DFT results

BaReOs3Si4 (space group P1) | r2SCAN | magnetic moment per atom 0.00 μ_B/atom
Cs3AlGe2O7 (space group C2/c), (110) surface, ending in half a plane of Cs4O2 over Ge, from the bulk band edges | r2SCAN | valence band maximum below the vacuum level 4.08 eV
YFe2GeP (space group I4mm, No. 107), -2.4% strain applied along the [110] axis | PBEsol | cell volume per atom 14.2 Å3/atom
NaMgRhH6 (space group F-43m) | r2SCAN + SOC | spin splitting ΔEVB 4 meV | conduction-band spin splitting 0.00 meV
Ba2Ag2Se3 (space group C2/m) | r2SCAN+rVV10 | stiffness coefficient c44 14.5 GPa | stiffness coefficient c55 25.5 GPa | stiffness coefficient c66 19.0 GPa | stiffness coefficient c15 -2.6 GPa | stiffness coefficient c25 5.9 GPa | stiffness coefficient c35 -0.1 GPa
BN (space group Fmm2, No. 42), under 1.5 GPa pressure | r2SCAN+rVV10 | calculated Eg^dir 5.181 eV; vs expt.: BN (hexagonal (layered), P63/mmc): smallest direct gap = 6.42 eV (film, 300 K, photocurrent excitation spectroscopy)
CsRbNbCl4Br2 (space group I-4m2, No. 119) | r2SCAN | polycrystalline transverse sound velocity 1.390 km/s | θD^el 146.2 K
Eu2Co2O2SeS (space group P3m1, No. 156) | r2SCAN+U | TCW -165 K
BaNi2In9 (space group P6/mmm, No. 191) | r2SCAN | average Ba Bader charge 1.27 e | average Ni Bader charge -0.54 e | average In Bader charge -0.02 e
Mg2WO5 (space group Cmcm, No. 63) | r2SCAN | stiffness coefficient c11 333 GPa | stiffness coefficient c12 98.5 GPa | stiffness coefficient c13 116 GPa | stiffness coefficient c22 187 GPa | stiffness coefficient c23 40.6 GPa | stiffness coefficient c33 246 GPa
KAsO2 (space group Pbcm) | r2SCAN | Vzz(K) 1.90 ×10²¹ V/m² | asymmetry parameter η of the K EFG tensor 0.42 | absolute value of eQV_zz/h at the potassium nucleus 2.78 MHz | max. NQR freq. (K) 1.43 MHz | Vzz(As) -31.8 ×10²¹ V/m² | asymmetry parameter η of the As EFG tensor 0.29
HoNiPb5 (space group P21/m, No. 11) | r2SCAN | ρ 11.18 g/cm3 | energy above the convex hull of competing phases 131 meV per atom | total DOS at the Fermi energy 0.50 per eV per atom
La2Hf2O7 pyrochlore | LDA | top Γ-point phonon frequency ν_max with the long-range dipole-dipole (LO-TO) correction 764 cm⁻¹
Ca2AgFeO3Se (space group P4/nmm, No. 129) | r2SCAN shifted to the HSE06 gap | ordinary index no at 589 nm (E ⊥ c) 2.65 | refractive index along the c axis at 589 nm 2.66
KNbTe2 (space group R-3m), j: 0.1, double counting: fixed, bands: pbesol, kelvin: 600 | PBEsol+DMFT at 600 K with J = 0.1 eV and a fixed double counting | smaller of the magnetic-ion shares of the valence and conduction band edge states in DMFT, taken as 0 when no gap exists or a wide band sets it 0.00 %
glassy Si0.69Ca0.26Y0.05O0.468N0.832 | r2SCAN+rVV10 (remark: a learned potential made the glass) | mass density 3.055 g/cm3 | modulus of elasticity 141.741 GPa | average number of nearest neighbors per cation 4.621 | average nearest-neighbor bond length 2.012 Å | energy of formation ΔEf -1.916 eV per atom